We ran r2SCAN on ordered NiSe0.5S0.5 (P-6m2) and found that its calculated density is 6.28 g cm⁻³, its decomposition energy (negative if stable) is 14 meV/atom and its cohesion energy is 4.10 eV atom⁻¹. When NaAuSn (Pnma) is calculated with PBEsol, the average linear CTE at room temperature from full quasi-harmonic PBEsol calculations is 22.3 ×10⁻⁶ K⁻¹, the PBEsol thermal expansion mode cancellation ratio −α_neg/α_pos at room temperature is 0.0 % and the mean linear CTE mismatch vs 21 × 10⁻⁶/K at room temperature (PBEsol) is 1.1 ×10⁻⁶ K⁻¹. When Sr2MgH6 (P-3m1) is calculated with r2SCAN, the computed Kane energy at the minimum direct band gap is 0.00 eV and the computed energy of the absorption threshold above the fundamental gap is 0.60 eV. When Ti2NbRu3 (Cmmm) is calculated with PBEsol (remark: doubtful), the DOS within ~0.4 eV of EF is 0.613 states/eV per atom. When SmDyCuCoO6 (R3) is calculated with a learned potential, quasi-harmonic to first order, on a structure that the potential relaxed and DFT didn't, the αc (300 K, MLIP) is 14.4 ×10⁻⁶ K⁻¹. We ran PBEsol on Ca2PbN2 (I4/mmm) and found that its bulk modulus B0 is 83 GPa. When zinc telluride (ZnTe) (Cmcm) is calculated with r2SCAN+rVV10, the bandwidth of hyperbolic dispersion is 0.15 eV, the chroma is 5, the L* colour parameter is 67, the a* (CIE 1976 L*a*b*) is -1, the b* is -5 and the minimum principal-axis plasma energy ħω_p,min is 2.61 eV. We ran r2SCAN+U on Mn3MoO6 (R-3m) and found that its computed Eg (direct) is 0.69 eV. When osmium diselenide (OsSe2) (Pnnm) is calculated with r2SCAN, the volume per atom is 18.6 Å3/atom. As measured, OsSe2 (Pa-3) has a volume of 17.52 Å³/atom (diffraction). We ran PBE on ordered Hg0.5Zn0.5S (P3m1) and found that its volume per atom is 23.6 Å3/atom. When MgZnCl4 (C2/m) is calculated with HSE06@PBE, the computed VBM–CBM gap is 5.86 eV. When hcp Y (P63/mmc) (at 4.5 GPa) is calculated with PW91, the DOS within ~0.2 eV of EF is 1.885 states/eV per atom and the Fermi velocity averaged over the Fermi surface is 2.683 10⁵ m/s. We ran PBEsol on delafossite silver indium oxide (R-3m) (under biaxial strain of +2.4% in the (0001) plane) and found that its unit-cell edge length a is 3.364 Å, its cell length c is 18.56 Å, its calculated density is 6.974 g cm⁻³, its mean nearest-neighbour distance is 2.093 Å, its minimum distance from Ag to its nearest neighbors is 2.056 Å and its maximum first-shell Ag–neighbour separation r_max is 2.056 Å. As measured, unstrained AgInO2 (3-layer polytype, R-3m) has a = 3.276, c = 18.875 Å (powder X-ray diffraction). We ran r2SCAN on CeRu2P2 (I4/mmm) (remark: the magnetic order is undecided) and found that its total magnetic moment per atom is 0.13 μB per atom. We ran PBE on bcc elemental thallium and found that its DOS within ~0.2 eV of EF is 0.457 states/eV per atom, its Fermi velocity averaged over the Fermi surface is 12.48 10⁵ m/s, its Voigt–Reuss–Hill shear modulus is 6.11 GPa, its VRH-averaged elastic modulus E is 17.03 GPa, its elastic stiffness constant C11 is 30.60 GPa and its elastic stiffness constant C12 is 24.46 GPa. In the lab, it shows a C11 of 43 GPa (at 523 K, by inelastic neutron scattering) and a C12 of 39 GPa (at 523 K, by inelastic neutron scattering). In the lab, Tl (hexagonal, P63/mmc) shows a shear modulus of 2.8 GPa and a Young's modulus of 8.1 GPa. We ran r2SCAN on LuTaFe4 (F-43m) and found that its calculated density is 11.09 g cm⁻³, its decomposition energy (negative if stable) is 23 meV/atom, its cohesion energy is 5.21 eV atom⁻¹ and its density of states at the Fermi level is 0.53 per eV per atom. We ran PBE on CsRh2SbAs (I4mm) and found that its formation energy from the elements is -0.56 eV atom⁻¹. When RbTl2SbF6 (Cm) is calculated with r2SCAN+rVV10, the calculated density is 6.12 g cm⁻³, the decomposition energy (negative if stable) is 49 meV/atom and the cohesion energy is 3.75 eV atom⁻¹. When trisodium orthovanadate (Na3VO4) (I-42m) (under biaxial strain of +1.6% in the (001) plane) is calculated with PBE, the lowest zone-center optical phonon frequency (negative if imaginary) is 139.5 cm-1, the mean clamped-ion dielectric constant is 2.640, the direction-averaged n(0) is 1.625 and the optical birefringence (extraordinary minus ordinary) is -0.007. We ran PET-OMat-S (machine-learned potential) on TiSiC2 (P-4m2) and found that its formation energy from the elements is -0.04 eV atom⁻¹. We ran revPBE on the Vac_Ge^{0} defect (site 1 of 2) in alpha-trigermanium tetranitride (28-atom host supercell) (remark: doubtful: the moment doesn't fit the electron count, so bands are partly filled on this k-mesh) and found that its total spin magnetic moment of the cell is 3.638 Bohr magnetons and its maximum site-projected spin moment is 0.874 Bohr magnetons. We ran PBE+D3 on InBN2 (P-4m2) (-3% biaxial strain in the (001) plane) and found that its strain energy is 22.50 meV/atom and its ⟨σ∥⟩ (tension positive) is -12.28 GPa. We ran HSE06 on CdInAlTe4 (P3m1) and found that its formation energy from the elements is -0.46 eV atom⁻¹. We ran r2SCAN on Hf2SnO6 (P2_1/c) and found that its calculated density is 8.65 g cm⁻³, its decomposition energy (negative if stable) is 33 meV/atom and its cohesion energy is 6.79 eV atom⁻¹.